Calculations on B4IrLi7Rh6 (Cmmm) with r²SCAN yield a volume of 12.4 Å³/atom. Calculations on Al5Co4Nb2Ti (Pm) with optB88-vdW yield a calculated band gap of 0.00 eV. With r2SCAN+U, we obtain for CsF4Mn (Pbam) a volume of 16.7 Å³/atom. As measured, CsF4Mn (P4/nmm) has a volume of 16.66 Å³/atom (diffraction). With r²SCAN, we obtain for hexagonal B2Hf (-1.6% uniaxial strain along [0001]) a calculated band gap of 0.00 eV. Experimentally, unstrained B2Hf (P6/mmm) has a band gap of 0 eV (a metal, no gap). Calculations on Cr2SiO4 (Fddd) with r2SCAN+U yield a volume of 11.0 Å³/atom. Measurements on Cr2SiO4 (Fddd) find a volume of 10.89 Å³/atom (diffraction). With r²SCAN, we obtain for SnO2 (Cc) an energy of formation of -1.42 eV/atom. Experiment gives SnO2 (rutile, P42/mnm) a formation enthalpy of -138.8 kcal/mol. Calculations on N2Na2O5 (P1) with r²SCAN yield an electronic permittivity by r2SCAN of 2.11. Calculations on GeNbSi3W (P4mm) with GGA-PBEsol yield a lowest optical phonon at the zone centre (negative if imaginary) of 144.2 cm⁻¹, a resistivity from phonons at 300 K (along c) of 47.36 μΩ cm, an electron-phonon coupling constant λ of 0.191 and an electrons' mean free path at 300 K of 13.59 nm. With DD-r2SCANH with spin-orbit coupling, we obtain for demicheleite-(I) (BiIS) a calculated band gap of 1.86 eV. When it is measured, the optical gap is 1.64 eV (optical absorption). Calculations on La2CrO2Br4 (P21) with r2SCAN+U yield a density of 5.12 g/cm³. Calculations on F6Hg2Pb (Immm) with r²SCAN yield a volume of 15.1 Å³/atom. With GGA-PBE, we obtain for Bi2K2Sn (Ibam) an energy of formation of -0.28 eV/atom. Calculations on InLi2Mg2 (R3m) with r²SCAN yield a volume of 19.7 Å³/atom. With r²SCAN, we obtain for Mn3BiSb2 (Cmcm) a net moment of 1.91 μB/atom. Calculations on As2Ga5InP4 (Cm) with PET-OMat-S (machine-learned potential) yield an energy of formation of -0.34 eV/atom. Calculations on FO3TeTl3 (R3m) with r²SCAN yield a calculated band gap of 2.01 eV.